First-principles data

As measured, Cr2AlC (P63/mmc) has a band gap of 0 eV (a metal, no gap) and a Sommerfeld coefficient of 17.16 mJ/(mol K²) (on a polycrystal). Within PBEsol+DMFT at 600 K with a fixed double counting, paramagnetic, Cr2AlC MAX phase [P63/mmc] (double counting: fixed, kelvin: 600) is found to have a paramagnet's gap by DMFT of 0.0 eV, a mass enhancement by DMFT of 1.5, an electronic heat capacity coefficient γ by DMFT, per formula unit of 10.7 mJ/(mol K²), a paramagnet's largest lasting local moment along one axis by DMFT of 0.4 μB and a largest instantaneous local moment along one axis by DMFT of 1.99 μB.
Experiment gives FeB4 (Pnnm) a band gap of 0 eV (a metal, no gap) and a Sommerfeld coefficient of 10.2 mJ/(mol K²) (from the specific heat). Within PBEsol+DMFT at 600 K with a fixed double counting, paramagnetic, iron tetraboride [Pnnm] (double counting: fixed, kelvin: 600) is found to have a paramagnet's gap by DMFT of 0.0 eV, a mass enhancement by DMFT of 1.2, an electronic heat capacity coefficient γ by DMFT, per formula unit of 5.0 mJ/(mol K²), a paramagnet's largest lasting local moment along one axis by DMFT of 0.2 μB and a largest instantaneous local moment along one axis by DMFT of 1.60 μB.